First-principles data

crystal, symmetry, system, measured, method, remark, result
C4H12F4O2S2Sn2, P-1, at 6 GPa, "C4H12F4O2S2Sn2 (P-1) at ambient pressure: volume 11.90 Å³/atom (100 K, diffraction)", r2SCAN+D3(BJ)-ATM, -, atomic volume 9.1 Å^3/atom
cubic AgW3, Fm-3m, -, -, EAM (force field), -, atomic volume 16.6 Å^3/atom
hexagonal TiPtIn, P63/mmc, -, -, r2SCAN, -, computed bandgap 0.00 eV
tetragonal MgCd2HgS4, I-42m, "ε_[100] = +0.8%, uniaxial", -, HSE06, -, c 11.68 angstrom; D_calc 4.817 g/cm³; average nearest-neighbor distance 2.491 angstrom; smallest first-neighbour distance of magnesium 2.452 angstrom; longest Mg–X distance (X = first-shell neighbor) 2.452 angstrom; ⟨ε⊥⟩ -0.331 %
tetragonal Cs3MgBr5, I4/mcm, -, -, r2SCAN+rVV10, -, minimum Mg–Br interatomic distance 2.48 angstrom; minimum Cs–Br interatomic distance 3.54 angstrom
Si0.59N0.41 glass (density 2.867 g/cm³), -, -, -, r2SCAN+rVV10, a learned potential made the glass, k_min(300 K) in the Cahill-Pohl model 1.4 W m-1 K-1; high-temperature k_min from the Cahill model 2.0 W m-1 K-1; longitudinal sound velocity 9.18 km s⁻¹; shear wave speed 5.26 km s⁻¹
Ba2CuO3, Immm, (001) surface, -, r2SCAN, -, surface ionization energy 2.00 eV
monoclinic YAgAu3, P21/m, -, -, r2SCAN, -, N(EF) 0.31 per eV per atom
rankinite (Ca3Si2O7), -, "(10-1) facet, O-terminated, with O, Ca and SiO beneath, from the bulk band edges", -, HSE06, -, surface ionization energy 7.56 eV
orthorhombic SrCa3S4, Cmmm, -, -, BEEF-vdW, -, "harmonic average of the effective mass of holes over crystal directions 0.550 m_0; isotropic shear modulus μ (Hill approximation) 36.61 GPa; E_Hill 89.08 GPa; ν_VRH 0.217; speed of sound (longitudinal, polycrystalline) 6.007 km s⁻¹"
tetragonal BaPt2Zn9, I41/amd, -, -, r2SCAN, -, ε1 at 633 nm -10; ε2 at 633 nm 20
orthorhombic La4CdNiO4, Cmmm, -, -, PBEsol, -, K0 60 GPa
tetragonal LaYInGa, P4mm, -, -, r2SCAN, -, plasma frequency ωp 3.65 eV; root-mean-square Fermi velocity 4.76 ×10⁵ m/s; ρ0 × λ 20.5 ×10⁻¹⁶ Ω m²; lowest plasma frequency ωp 3.09 eV; maximum plasma frequency 3.90 eV; figure of merit ρλ along the optimal transport axis 18.6 ×10⁻¹⁶ Ω m²
WO3/In2O3-doped SnO2 glass (19.8 mol% WO3 and 4.2 mol% In2O3), -, -, -, r2SCAN+rVV10, a learned potential made the glass, k_min(300 K) in the Cahill-Pohl model 0.81 W m-1 K-1; high-temperature k_min from the Cahill model 0.88 W m-1 K-1; longitudinal sound velocity 4.39 km s⁻¹; shear wave speed 2.34 km s⁻¹
orthorhombic Ba4PtGa3, Pmm2, -, -, r2SCAN, -, elastic constant C44 11.2 GPa; elastic constant C55 6.3 GPa; elastic constant C66 11.3 GPa
hexagonal PuF3, P63/mmc, -, -, r2SCAN+U, -, magnitude of ms(Pu) with SOC 4.32 μB; total spin magnetic moment with spin-orbit coupling 4.85 μB per formula unit
orthorhombic RbK2MoO4, Fmm2, -, -, r2SCAN+U, -, average electron effective mass 3.50 m_0
cubic ZnTe, F-43m, Ti at the Zn position (Ti_Zn), -, DD-RSH-CAM, -, full width at half maximum of the emission band at 300 K for electron capture at charge +1 0.28 eV
Sr3BN3, P4/mmm, electrons, -, HSE06 + spin-orbit coupling, -, "Seebeck coefficient (1e+18 cm⁻³ doping, 300 K) -359 uV/K; Seebeck coefficient (1e+19 cm⁻³ doping, 300 K) -173 uV/K; Seebeck coefficient (1e+20 cm⁻³ doping, 300 K) -51 uV/K"
monoclinic UOI, C2/m, -, -, r2SCAN+rVV10, -, E above hull 77 meV/atom; E_coh 5.85 eV per atom; D_calc 7.58 g/cm³; ΔHf (incl. SOC) -2.375 eV per atom
Cs2AgTaSe4, Fddd, -, -, r2SCAN, -, modulus of elasticity in shear 7 GPa; Young's modulus E 18 GPa
hexagonal Al(IO3)3, P63, -, -, HSE06, -, computed lowest direct bandgap 5.04 eV; computed band gap including spin-orbit coupling 4.85 eV; computed lowest direct energy gap with spin–orbit effects 4.95 eV
trigonal BaZnO2, P3121, -, -, r2SCAN, -, "pressure coefficient of the band gap dE_g/dP 40.0 meV/GPa; computed ∂Eg/∂(ln V) -3.72 eV; computed direct band gap deformation potential ∂Eg,dir/∂ln V -3.69 eV; bulk modulus −V(∂P/∂V) 93.0 GPa"
Pd4CuSn, C2/m, "neutral Pd vacancy (next to 2 Cu, 7 Pd and 3 Sn), 36-atom cell", -, HSE06, -, DOS within ~0.4 eV of EF 0.302 states/eV per atom
triclinic Rb2LiNp3S8, P1, -, -, r2SCAN+rVV10 shifted to the HSE06 gap, -, computed absorption threshold measured from the band-gap energy 0.16 eV; optical absorption edge at 10 μm⁻¹ (direct transitions only) 1.84 eV; direct optical absorption coefficient α at λ = 589 nm 11 per μm; η_max of an ideal 0.5 μm thick solar cell (direct transitions only) 27.5 %
Rb2Sr(TeO3)2, R-3m, -, -, r2SCAN, -, computed lowest direct energy gap with spin–orbit effects 4.04 eV
orthorhombic SrTa2O6, Pnma, -, -, r2SCAN, -, modulus of elasticity in shear 81.9 GPa; Young's modulus E 205 GPa; Poisson coefficient 0.25; D_calc 7.64 g/cm³; bulk modulus −V(∂P/∂V) 137 GPa; elastic anisotropy (universal index) 0.44
trigonal Ag2InAlO4, P-3m1, "interstitial H (H_i), chemical potentials set by the host's decomposition products", -, r2SCAN with HSE06 band edges, -, ΔHf (EF = E_VBM + Eg/2) 1.32 eV
monoclinic La2IrAgAl, P21/m, -, -, r2SCAN, -, plasma frequency ωp 2.80 eV; root-mean-square Fermi velocity 3.18 ×10⁵ m/s; ρ0 × λ 22.0 ×10⁻¹⁶ Ω m²; lowest plasma frequency ωp 2.38 eV; maximum plasma frequency 3.33 eV; figure of merit ρλ along the optimal transport axis 16.3 ×10⁻¹⁶ Ω m²
orthorhombic TaVGa, Imma, -, -, MACE-MPA-0 (machine-learned potential), -, wavenumber of the lowest-lying optical phonon at the Brillouin zone centre (negative if imaginary) 87.38 cm^-1
orthorhombic Si3GeSn2, Imm2, -, -, PET-OMat-S (machine-learned potential), -, atomic volume 25.8 Å^3/atom
rhombohedral Ac2PbAt2, R-3m, -, -, r2SCAN shifted to the HSE06 gap + spin-orbit coupling, -, n(E ⊥ c) at 589 nm 2.57; refractive index n in the crystallographic c direction at λ = 589 nm 3.46